Simulation summary

r2SCAN run on beta-AgGaO2 finished: bulk modulus = 113 GPa; vs measured: AgGaO2 (3-layer polytype, R-3m): bulk modulus 169 GPa (powder, synchrotron XRD to 9.7 GPa)
r2SCAN run on cubic RhO2 (Pa-3) finished: energy of formation = -0.90 eV/atom; vs measured: RhO2 (P42/mnm): formation enthalpy -245 kJ/mol, or -0.846 eV per atom (extrapolated from measurements at 850 to 1,050 K, at 298 K, from a solid-state electrochemical cell's emf)